{"compound": "ordered RbYSe0.5S1.5", "space_group": "P3m1", "method": "HSE", "theoretical band gap [eV]": 2.9}
{"compound": "Be2KBO3F2", "space_group": "R-3c", "system": "[11-20], [0001] shear strain component = +6.75%", "method": "HSE03", "theoretical band gap [eV]": 7.9, "expt.": "unstrained Be2KBO3F2 (R32): optical gap 8.45 eV (UV absorption edge)"}
{"compound": "rocksalt lead(II) telluride", "space_group": "Fm-3m", "method": "GGA-PBEsol", "theoretical band gap [eV]": 0.6, "expt.": "band gap 0.31 eV (rock salt, 300 K)"}
{"compound": "CuV4Te8", "space_group": "F-43m", "method": "HSE03", "theoretical band gap [eV]": 0.0}
{"compound": "hexagonal-diamond germanium", "space_group": "P6_3/mmc", "method": "HSE", "theoretical band gap [eV]": 0.4}
{"compound": "OsBa2K3O6", "space_group": "C2/m", "method": "HSE", "theoretical band gap [eV]": 2.8}
{"compound": "ZnCaCl4", "space_group": "I4_1/a", "method": "DSH", "theoretical band gap [eV]": 7.6}
{"compound": "Rh2HfSc2", "space_group": "P-3m1", "method": "v2-sregTM", "theoretical band gap [eV]": 0.0}